First-principles data

When ordered CdSnSb1.5As0.5 (space group C2, monoclinic) (temperature: 300) is calculated with Boltzmann equation in the hybrid HSE06, the average phonon linewidth-to-frequency ratio at 300 K from the Boltzmann transport equation with HSE06 is 1.61 % and the HSE06 BTE fraction of phonon thermal conductivity arising from intermode tunneling at 300 K is 1.34 %.
We ran r2SCAN+rVV10 shifted to the HSE06 gap on C6H5O3N (space group P21, monoclinic) and found that its refractive index at 589 nm for light polarized at 21° to a is 1.59, its index of refraction along b at a wavelength of 589 nm is 1.99 and its RI at 589 nm (14° from the c axis) is 2.00.
We ran GGA-PBEsol on GaAl4Sb5 (space group I-4) (remark: doubtful) and found that its average ε_∞ is 12.83 and its mean long-wavelength refractive index is 3.582.
We ran HSE on BaP3 (space group C2/m) and found that its calculated min. direct gap is 1.25 eV.
We ran BLYP on YCoGa (space group P-62m, hexagonal) and found that its density of electronic states g(E) within roughly 0.2 eV on either side of the Fermi level is 0.851 states/eV per atom.
We ran r²SCAN on Sr2PdPuO6 (space group R-3, rhombohedral) and found that its size of the spin moment per palladium atom with spin-orbit interaction included is 0.19 μ_B, its size of the spin moment per plutonium atom with spin-orbit interaction included is 3.14 μ_B and its total m_s (with SOC) is 3.82 μB per formula unit.
We ran r2SCAN+rVV10 on KAs4O6Cl (space group P6/mmm) and found that its chlorine electric field gradient (V_zz) is 0.54 ×10²¹ V/m², its electric field gradient asymmetry η at the chlorine nucleus is 0.00, its magnitude of the Cl quadrupole coupling constant is 1.07 MHz and its highest-frequency Cl NQR line is 0.536 MHz.
We ran r2SCAN+rVV10 on Cs2LiCuCl4 (space group Fddd) and found that its chlorine electric field gradient (V_zz) is 5.52 ×10²¹ V/m², its electric field gradient asymmetry η at the chlorine nucleus is 0.51, its magnitude of the Cl quadrupole coupling constant is 10.9 MHz and its highest-frequency Cl NQR line is 5.68 MHz.
When La2WN4 (space group Fddd, orthorhombic) is calculated with r2SCAN shifted to the HSE06 gap, the calculated onset energy in excess of the band gap E_g is 0.39 eV, the direct absorption onset at α = 10 μm⁻¹ is 3.53 eV, the coefficient of direct absorption for 589 nm light is 0.00 per μm and the ideal PCE at 0.5 μm absorber thickness (direct transitions only) is 6.7 %.
We ran r²SCAN on Ti3Fe2Ru (space group P4/mmm) and found that its maximum spin moment within an atomic sphere is 1.05 μ_B.
When Pt2Ag8Au (space group C2/m) is calculated with r²SCAN, the cell volume per atom is 17 Å^3/atom.
We ran r²SCAN on VMn3Ge2C2 (space group P3m1, trigonal) and found that its net spin moment is 0.8 μB/atom.
When glassy Te79Ge15P6 is calculated with r2SCAN with HSE06's shift (remark: a learned potential made the glass), the refractive index n at λ = 1550 nm is 4.388.
We ran DD-RSH-CAM on ordered BaZr0.5Ti0.5N2 (space group P4mm, tetragonal) (under biaxial strain of -1.2% in the (001) plane) and found that its calculated band-gap energy is 2.4 eV.
When V(AsO3)(O2) (space group Cc) is calculated with r2SCANh, the cell volume per atom is 16 Å^3/atom. In experiments on V(AsO3)(O2) (P21/c), the volume is 11.92 Å³/atom (298 K, diffraction).
When Ca2MgS3 (space group P-3m1, trigonal) is calculated with r²SCAN, the total (electronic + ionic) dielectric constant is 12.